When β-cristobalite-type GeO₂ [I-42d] is calculated with DFT-r2SCAN (remark: doubtful: two programs disagree under PBEsol), the lattice thermal conductivity along the c axis at 300 K is 8.399 W/(m K). Measurements on GeO2 (P42/mnm) find a thermal conductivity of 52.9 W/(m K) (film, 1100 nm, along c, 300 K, time-domain thermoreflectance).
We ran DFT-PBEsol on AlBN₂ [R3m] (at 10 GPa) (remark: doubtful) and found that its lattice thermal conductivity along the c axis at 300 K is 52.34 W/(m K).